Measured properties

Sr2NiReO6 (I4/m, Z = 2, neutron diffraction) by measurement -> unit-cell volume 243.5 Å³
VH4C4O6F (P21/c, Z = 2, 295 K, diffraction) by measurement -> unit-cell volume 324.8 Å³
ZnP2 (P41212, 24 atoms per cell, diffraction) by measurement -> unit-cell volume 479.7 Å³
Au2Bi (maldonite, C15 type, Fd-3m, 24 atoms per cell) by measurement -> unit-cell volume 506.3 Å³
LaCu3Mn4O12 (cubic AA'3B4O12-type perovskite, Im-3, Z = 2) by measurement -> unit-cell volume 393.4 Å³
CuHgSI (Pna21, 16 atoms per cell) by measurement -> unit-cell volume 418.8 Å³
DyVO4 (zircon type, I41/amd, 24 atoms per cell) by measurement -> unit-cell volume 322.1 Å³
Na2Cr2O7 (P-1, Z = 2, diffraction) by measurement -> unit-cell volume 319.3 Å³
Ti2AlN (P63/mmc, Z = 2, powder) by measurement -> unit-cell volume 105.3 Å³
Pb9As4S15 (gratonite, R3m, hexagonal axes, 84 atoms per cell) by measurement -> unit-cell volume 2132 Å³
HfTl2PbS4 (C2/c, Z = 4, 296 K, diffraction) by measurement -> unit-cell volume 806 Å³
ErVO3 (Pnma, 20 atoms per cell) by measurement -> unit-cell volume 222.6 Å³